zinc-blende ZnSe (F-43m), at 2 GPa / PET-OMAD-S (machine-learned potential) / α_V/3 (300 K) 5.853 ppm/°C / average Grüneisen parameter at 300 K 0.695 / isobaric heat capacity at 300 K 47.28 J/(mol K) / 298.15 K entropy 71.72 J/(mol K); vs experiment: ZnSe (F-43m) at ambient pressure: linear thermal expansion coefficient 7.57 10⁻⁶/K (CVD), heat capacity 49 J/(mol K) (polycrystal, CVD); ZnSe (zincblende, F-43m) at ambient pressure: Grüneisen parameter 0 (low-temperature limit, from thermal expansion); ZnSe (α, F-43m) at ambient pressure: standard entropy 71.94 J/(mol K) (298.15 K, third law, selected value, low-temperature heat capacity)
CsCl-type RuZr / DFT (PBEsol) / α_V/3 (300 K) 6.309 ppm/°C / average Grüneisen parameter at 300 K 1.614 / isobaric heat capacity at 300 K 47.90 J/(mol K) / 298.15 K entropy 63.04 J/(mol K)
CsCl-type ZnRh / DFT (PBEsol) / α_V/3 (300 K) 10.73 ppm/°C / average Grüneisen parameter at 300 K 2.136 / isobaric heat capacity at 300 K 48.86 J/(mol K) / 298.15 K entropy 64.54 J/(mol K)
Ti2ScB6 (R-3m) / PET-OMAD-S (machine-learned potential) / α_V/3 (300 K) 5.656 ppm/°C / average Grüneisen parameter at 300 K 1.189 / isobaric heat capacity at 300 K 137.43 J/(mol K) / 298.15 K entropy 88.875 J/(mol K)
AlB2-type NbB2 (P6/mmm) / DFT (PBEsol) / α_V/3 (300 K) 5.615 ppm/°C / average Grüneisen parameter at 300 K 1.706 / isobaric heat capacity at 300 K 49.44 J/(mol K) / 298.15 K entropy 39.15 J/(mol K); vs experiment: linear thermal expansion coefficient 8 10⁻⁶/K, heat capacity 11.445 cal/(mol K) (298 K), standard entropy 37.66 J/(mol K) (298 K)
AlB2-type titanium diboride (TiB2) / DFT (PBEsol) / α_V/3 (300 K) 4.647 ppm/°C / average Grüneisen parameter at 300 K 1.279 / isobaric heat capacity at 300 K 43.65 J/(mol K) / 298.15 K entropy 26.892 J/(mol K); vs experiment: linear thermal expansion coefficient 8.1 10⁻⁶/K (298 to 1573 K), heat capacity 44.3 J/(mol K) (298 K), standard entropy 28.5 J/(mol K) (298.15 K)
Li3Cu (Pm-3m) / DFT (PBEsol) / α_V/3 (300 K) 35.05 ppm/°C / average Grüneisen parameter at 300 K 1.177 / isobaric heat capacity at 300 K 92.16 J/(mol K) / 298.15 K entropy 110.64 J/(mol K)
rock-salt ScSe (Fm-3m) / DFT (PBEsol) / α_V/3 (300 K) 14.70 ppm/°C / average Grüneisen parameter at 300 K 2.001 / isobaric heat capacity at 300 K 49.24 J/(mol K) / 298.15 K entropy 69.24 J/(mol K)
MgY (R-3m) / DFT (PBEsol) / α_V/3 (300 K) 14.27 ppm/°C / average Grüneisen parameter at 300 K 1.206 / isobaric heat capacity at 300 K 49.80 J/(mol K) / 298.15 K entropy 73.96 J/(mol K)
CsCl-type BePd / PET-OMAD-S (machine-learned potential) / α_V/3 (300 K) 11.77 ppm/°C / average Grüneisen parameter at 300 K 1.912 / isobaric heat capacity at 300 K 43.40 J/(mol K) / 298.15 K entropy 48.40 J/(mol K)
Ta4As3P (C2) / DFT (PBEsol) / α_V/3 (300 K) 5.741 ppm/°C / average Grüneisen parameter at 300 K 1.488 / isobaric heat capacity at 300 K 183.76 J/(mol K) / 298.15 K entropy 230.64 J/(mol K)
LiF (Fm-3m) / DFT (PBEsol) / α_V/3 (300 K) 30.96 ppm/°C / average Grüneisen parameter at 300 K 1.658 / isobaric heat capacity at 300 K 42.14 J/(mol K) / 298.15 K entropy 34.98 J/(mol K); vs experiment: linear thermal expansion coefficient 33.2 10⁻⁶/K (cubic, 298 K), Grüneisen parameter 1.58 (NaCl structure, high-temperature limit), heat capacity 40.4 J/(mol K) (283 K), standard entropy 35.65 J/(mol K) (298.15 K)
TaHfC2 (P4/mmm) / DFT (PBEsol) / α_V/3 (300 K) 5.365 ppm/°C / average Grüneisen parameter at 300 K 1.798 / isobaric heat capacity at 300 K 75.24 J/(mol K) / 298.15 K entropy 79.28 J/(mol K); vs experiment: TaHfC2 (alloy, Fm-3m): linear thermal expansion coefficient 7.41 10⁻⁶/K (95.7% dense, 298 to 2273 K)
MgNa5 (P-62m) / DFT (PBEsol) / α_V/3 (300 K) 48.10 ppm/°C / average Grüneisen parameter at 300 K 1.214 / isobaric heat capacity at 300 K 156.24 J/(mol K) / 298.15 K entropy 268.62 J/(mol K)
antifluorite Li2S (Fm-3m) / DFT (PBE) / α_V/3 (300 K) 23.25 ppm/°C / average Grüneisen parameter at 300 K 1.259 / isobaric heat capacity at 300 K 64.77 J/(mol K) / 298.15 K entropy 60.75 J/(mol K); vs experiment: standard entropy 61 J/(mol K) (298 K)
CaSr3S4 (Pm-3m) / PET-OMAD-S (machine-learned potential) / α_V/3 (300 K) 14.70 ppm/°C / average Grüneisen parameter at 300 K 1.546 / isobaric heat capacity at 300 K 192.40 J/(mol K) / 298.15 K entropy 266.48 J/(mol K)
zirconium nickel stannide half-Heusler (ZrNiSn) / PET-OMAD-S (machine-learned potential) / α_V/3 (300 K) 9.203 ppm/°C / average Grüneisen parameter at 300 K 1.655 / isobaric heat capacity at 300 K 71.34 J/(mol K) / 298.15 K entropy 94.86 J/(mol K); vs experiment: linear thermal expansion coefficient 11 10⁻⁶/K (323 to 673 K, high-temperature X-ray diffraction)
AlB2N3 (Cmc21) / PET-OMAD-S (machine-learned potential) / α_V/3 (300 K) 2.270 ppm/°C / average Grüneisen parameter at 300 K 0.744 / isobaric heat capacity at 300 K 68.82 J/(mol K) / 298.15 K entropy 39.078 J/(mol K)
KH (potassium hydride) (Fm-3m) / PET-OMAD-S (machine-learned potential) (remark: doubtful) / α_V/3 (300 K) 44.79 ppm/°C / average Grüneisen parameter at 300 K 1.371 / isobaric heat capacity at 300 K 39.58 J/(mol K) / 298.15 K entropy 52.54 J/(mol K); vs experiment: linear thermal expansion coefficient 39 10⁻⁶/K (293 to 673 K), heat capacity 37.91 J/(mol K)
Y2AsPO8 (I-4m2) / PET-OMAD-S (machine-learned potential) / α_V/3 (300 K) 4.733 ppm/°C / α_⊥c(300 K) 4.782 ppm/°C / linear thermal expansion coefficient parallel to the c axis at 300 K 4.636 ppm/°C / average Grüneisen parameter at 300 K 0.795 / isobaric heat capacity at 300 K 213.7 J/(mol K) / 298.15 K entropy 212.8 J/(mol K)
rock-salt strontium monoxide (SrO) / DFT-LDA / α_V/3 (300 K) 11.26 ppm/°C / average Grüneisen parameter at 300 K 1.558 / isobaric heat capacity at 300 K 45.30 J/(mol K) / 298.15 K entropy 53.18 J/(mol K); vs experiment: linear thermal expansion coefficient 13.9 10⁻⁶/K (293 to 1473 K), Grüneisen parameter 1.68 (NaCl structure, from thermal data), heat capacity 10.8 cal/(mol K) (298 K), standard entropy 54.9 J/(mol K) (298 K)
rock-salt NaCl (Fm-3m) / DFT (PBEsol) / α_V/3 (300 K) 36.95 ppm/°C / average Grüneisen parameter at 300 K 1.629 / isobaric heat capacity at 300 K 50.36 J/(mol K) / 298.15 K entropy 71.42 J/(mol K); vs experiment: linear thermal expansion coefficient 38.9 10⁻⁶/K, Grüneisen parameter 1.57 (at the Debye temperature), heat capacity 49 J/(mol K) (300 K), standard entropy 72.13 J/(mol K) (halite, 298 K)
YP (yttrium(III) phosphide) (Fm-3m) / DFT (PBEsol) / α_V/3 (300 K) 8.933 ppm/°C / average Grüneisen parameter at 300 K 1.426 / isobaric heat capacity at 300 K 45.94 J/(mol K) / 298.15 K entropy 54.74 J/(mol K)
defect chalcopyrite CdAl2Se4 (I-4) / DFT (PBEsol) / α_V/3 (300 K) 8.217 ppm/°C / average Grüneisen parameter at 300 K 0.599 / isobaric heat capacity at 300 K 161.21 J/(mol K) / 298.15 K entropy 243.53 J/(mol K)